formula; space group; case; theory; remark; volume [Å³ per atom]; measured
K2FeSnCl6; P-1, triclinic; -; r2SCAN+U+rVV10; -; 27.0; -
BeCd2Te3; P3m1; +2.4% biaxial strain in the (0001) plane; SevenNet-0+D3(BJ) (machine-learned potential); -; 30.7; -
Y2GaAl4Si; Amm2, orthorhombic; +1.5% (001) biaxial strain; PET-OMat-S (machine-learned potential); -; 19.5; -
RbRhH4; P-1, triclinic; -; r²SCAN; -; 13.8; -
Ti6NbZn5; Cmmm, orthorhombic; -; r²SCAN; -; 15.7; -
La2RuZn16; R3m, rhombohedral; -; r²SCAN; -; 16.2; -
KMgScTe3; P21/m; -; r2SCAN+rVV10; -; 33.0; -
LaTeI; Pnma, orthorhombic; -; r²SCAN; -; 39.5; -
chromium metal (Cr); Im-3m, cubic; -; MEAM (force field); -; 12.0; volume = 11.99 Å³/atom (diffraction)
beta-Ge3N4; P63/m; +2% biaxial strain in the (11-20) plane; HSE; -; 12.5; -
InSnBi; Pnma, orthorhombic; +1% (010) biaxial strain; GGA-PBEsol; -; 28.6; -
Cs2KTl2Br7; I4/mmm, tetragonal; -; r2SCAN+rVV10; -; 39.3; -
InB3N3P; R3m; -; HSE; -; 9.5; -
CuAl3As2Te2; P-4m2, tetragonal; -; MACE-MPA-0 (machine-learned potential); -; 25.6; -
Nd2MgZrO6; P21/c; -; r²SCAN; -; 12.9; -
C12H8Ag3N3O7; P-1; -; r2SCAN+rVV10; -; 10.8; -
manganese germanium phosphide (MnGeP2); I-42d, tetragonal; -; HSEsol; -; 20.6; -
Sc2ZrNiAg2Al3; Amm2, orthorhombic; -; r²SCAN; -; 17.8; -
C13H12Cl2N2OZn; P-1, triclinic; -; r2SCAN+rVV10; -; 11.0; volume = 11.85 Å³/atom (293 K, diffraction)
NbNiCu2; P4mm, tetragonal; -; MACE-MPA-0 (machine-learned potential); doubtful: it relaxed to a cell whose proportions differ from the given one's by over 8%; 13.4; -
inverse spinel magnesium orthostannate; Imma, orthorhombic; -; r2SCAN+rVV10; -; 11.4; -
Co2UN2; I41/amd, tetragonal; -; r²SCAN; -; 12.3; -
AlNb4Mo5; P4/mmm, tetragonal; -; PET-OMAD-S (machine-learned potential); -; 16.1; -
BaInBi2; P4/nmm; -; r2SCAN+rVV10; -; 34.8; -
Ti5RuIr4; P4/mmm, tetragonal; -; r²SCAN; -; 14.8; -
thallium tetrathiophosphate (Tl3PS4); Pnma, orthorhombic; -; revPBE; it relaxed far from the starting structure; 34.5; volume = 26.53 Å³/atom (diffraction)
Y2Co3ZnGe4; P-4m2, tetragonal; -; r²SCAN; -; 16.2; -
tetradymite-type Bi2Se2Te; -; -; PET-MAD-S 1.6+D3(BJ) (machine-learned potential); -; 30.7; volume = 29.43 Å³/atom (diffraction)
SnBiTe3; R-3, rhombohedral; -; HSE06+D3(BJ); -; 33.0; -
RbHgMnCl5; C2/c, monoclinic; -; r2SCAN+U+rVV10; -; 28.6; -
Li4Ge2S5O; Cm, monoclinic; -; HSE; -; 18.1; -
K6CdTe4; P63mc; -; r2SCAN+rVV10; -; 39.3; -